TiTaCu2 (space group P-6m2) / PBE / mean atomic volume: 15.2 Å3/atom
ordered Ba0.5Sr0.5 (space group Pm-3m) / PET-OMAD-S (machine-learned potential) / mean atomic volume: 55.3 Å3/atom
B1 calcium sulfide / LDA / mean atomic volume: 21.5 Å3/atom [observed: volume = 23.03 Å³/atom (diffraction)]
cubic niobium carbide / PBEsol / mean atomic volume: 11.0 Å3/atom [observed: volume = 11.16 Å³/atom (diffraction)]
ordered Al0.5In0.5N (space group R-3m) / TPSS / mean atomic volume: 10.6 Å3/atom
Gd3GaO6 (space group Cmc2_1) / PBE / mean atomic volume: 14.2 Å3/atom [observed: volume = 13.90 Å³/atom (293 K, diffraction)]
Li2SrO2 (space group P-3m1) / r²SCAN+rVV10 / mean atomic volume: 11.8 Å3/atom
AgAuBr2 (space group P3m1) / PET-OMat-S+D3(BJ) (machine-learned potential) / mean atomic volume: 26.3 Å3/atom
MgZnO2 (space group P-4m2), +1% biaxial strain in the (100) plane / PBEsol / mean atomic volume: 11.9 Å3/atom
MgTiO2 (space group P6_3/mmc) / r²SCANh / mean atomic volume: 9.3 Å3/atom
KAg2SbSe4 (space group I222) / PBE / mean atomic volume: 30.8 Å3/atom
SrZn2N2 (space group P-3m1) / r²SCAN+rVV10 / mean atomic volume: 13.3 Å3/atom